Calculated properties

Formula  Space group  System  Functional  Remark  Result  observed
HgClO$_4$H  Pbcm  -  r2SCAN+rVV10  -  elastic shear modulus 8.9 GPa; modulus of elasticity 24.6 GPa; Poisson's ratio (μ) 0.39; crystallographic density D$_x$ 5.33 g/cm³; bulk modulus (K) 37.0 GPa; A$_U$ 1.3  -
FeMn2Te4  C2/m  -  DFT (r2SCAN)  doubtful: it includes the strain energy of another functional's geometry  heat of formation -0.21 eV atom⁻¹  -
Ti$_2$O$_9$P$_2$  P$\bar{1}$  free holes  HSE06 + SOC  The holes are so heavy that they may hop rather than move in bands, which the calculation assumes  maximum PF/τ at 300 K 3.7 ×10¹⁰ W/(m K² s); maximum PF/τ at 600 K 3.3 ×10¹⁰ W/(m K² s); maximum PF/τ at 900 K 4.5 ×10¹⁰ W/(m K² s)  -
K3LiPu2S6  C2/m  -  r2SCAN+rVV10  -  distance to the convex hull 7 meV per atom; cohesive energy per atom 4.24 eV atom⁻¹; crystallographic density D$_x$ 4.41 g/cm³; formation energy E$_f$ calculated with spin–orbit coupling (SOC) -1.731 eV atom⁻¹  -
YNbPd2Sn2  Pmn21  -  DFT (r2SCAN)  -  average net Bader charge per Y atom 1.70 e; average net Bader charge per Nb atom 1.29 e; average net Bader charge per Pd atom -1.31 e; average net Bader charge per Sn atom -0.18 e  -
Ba2HfZrO6  Fm-3m  at 300 K  DFT (r2SCAN)  -  median mean free path Λ of thermal energy carriers 5.4 nm; median group speed of heat-conducting phonon modes 3.0 km s⁻¹; median heat-carrier lifetime 2.5 ps  -
W$_3$MnK$_2$O$_{12}$  R$\bar{3}$m  -  r2SCAN + SOC  -  total spin magnetisation (μ₀M_spin) 0.14 T  -
InSbS3  Pnma  N on S's site, site 4c at 0.31 0.25 0.21  r2SCAN+rVV10 with HSE06 band edges  -  emission FWHM at 300 K for electron capture in charge state 0 0.39 eV  -
LuRu2B2  I4/mmm  -  SevenNet-l3i5 (machine-learned potential)  -  heat of formation -0.54 eV atom⁻¹  -
Ga$_3$Nb$_2$Ti$_4$C$_3$  C2/c  -  DFT (r2SCAN)  -  cell volume per atom 13.8 Å³/atom  -
AlAg$_2$La  Pnma  -  DFT (r2SCAN)  -  plasma energy 2.30 eV; Fermi velocity v$_F$ (rms) 2.84 ×10⁵ m/s; resistivity–mean free path product (ρλ) 28.5 ×10⁻¹⁶ Ω m²; ħω_p,min 2.25 eV; highest plasma frequency ω$_p$ in any direction 2.35 eV; best-axis ρλ 26.7 ×10⁻¹⁶ Ω m²  -
Cu$_2$AsO$_4$  I4$_1$/amd  -  r2SCAN+U  -  Cu 3d partial density of states at the Fermi level per eV per Cu atom 0.98; As 4s partial density of states at the Fermi level per eV per As atom 0.018; As 4p partial density of states at the Fermi level per eV per As atom 0.048; O 2p partial density of states at the Fermi level per eV per O atom 0.15  -
La$_2$Sn$_2$O$_7$ (lanthanum stannate)  Fd$\bar{3}$m  T = 300 K  DFT (r2SCAN)  -  κ$_L$ 7.4 W/(m K); monoisotopic lattice thermal conductivity 7.4 W/(m K); κ$_{lat}$ (grain size 100 nm) 3.8 W/(m K); phononic thermal diffusivity 3.1 mm²/s; isochoric volumetric heat capacity 2.36 MJ/(m³ K); heat-capacity-weighted anharmonic linewidth-to-frequency ratio in percent 2.1  -
PtNi$_4$La  Cmmm  (110)-oriented surface  DFT (r2SCAN)  -  surface formation energy 1.91 J m⁻²  -
melt-quenched amorphous SiAlO$_x$N$_y$ (Si:Al = 89:11, O:N = 20:80)  -  -  r2SCAN with HSE06's shift  a learned potential made the glass  calculated E$_{Tauc}$ 4.79 eV; index of refraction at 633 nm 1.927  -
In  R-3m  -  hybrid DFT (HSE06)  -  cell volume per atom 26.8 Å³/atom  In (I4/mmm): volume 25.49 Å³/atom (diffraction)
PtSSe  R$\bar{3}$m  -  rev-vdW-DF2  -  lowest zone-center optical phonon frequency (negative if imaginary) 27.54 cm-1  -
Ba$_3$Nb$_2$O$_8$(01$\bar{1}$2)/ZrOS(110) heterojunction  -  -  r2SCAN+rVV10 with HSE06 band edges  -  hole barrier from Ba$_3$Nb$_2$O$_8$ into ZrOS -2.05 eV; electron barrier from ZrOS into Ba$_3$Nb$_2$O$_8$ 0.662 eV  -
Y3AlO6  Cmc21  interstitial Y  r2SCAN with HSE06 band edges  -  trap level E$_t$ − E$_v$ (0/−1) 5.62 eV  -
AgTiZr$_4$  P4/mmm  -  DFT (r2SCAN)  -  EFG tensor eigenvalue V$_{zz}$ for Ti 1.95 ×10²¹ V/m²; η$_Q$(Ti) 0.00; Ti quadrupolar coupling constant C$_Q$ (absolute value) 11.6 MHz; highest Ti NQR frequency 2.49 MHz; EFG tensor eigenvalue V$_{zz}$ for Ag -6.15 ×10²¹ V/m²; η$_Q$(Ag) 0.00  -
YLi$_2$SbS$_4$  Imma  -  DFT (r2SCAN)  -  m$_h$* (∥ c) 0.27 mₑ; hole mass along the b-axis 0.58 mₑ; a-axis hole effective mass 1.1 mₑ  -
SrCrO4  I41/amd  -  DFT (r2SCAN)  -  heat of formation -2.54 eV atom⁻¹  SrCrO4 (monoclinic, P21/c): formation enthalpy -1435 kJ/mol
TaTe$_2$ (tantalum(IV) telluride)  Pnma  -  r2SCAN+rVV10  -  plasma energy 2.57 eV; Fermi velocity v$_F$ (rms) 3.85 ×10⁵ m/s; resistivity–mean free path product (ρλ) 30.6 ×10⁻¹⁶ Ω m²; ħω_p,min 1.57 eV; highest plasma frequency ω$_p$ in any direction 3.85 eV; best-axis ρλ 13.8 ×10⁻¹⁶ Ω m²  TaTe2 (C2/m): plasma energy 2.83 eV (in the basal plane, 300 K, ab-plane reflectance)
VLiCs$_2$Se$_4$  Fddd  -  r2SCAN+rVV10  -  m*$_{DOS}$ (electrons) 2.5 mₑ; effective density of states for electrons at T = 300 K 9.6e+19 cm⁻³; ΔE to next CB 0.00 eV; hole effective mass 1.9 mₑ; m$_h$* (DOS) 4.2 mₑ; VB effective density of states at 300 K 2.1e+20 cm⁻³  -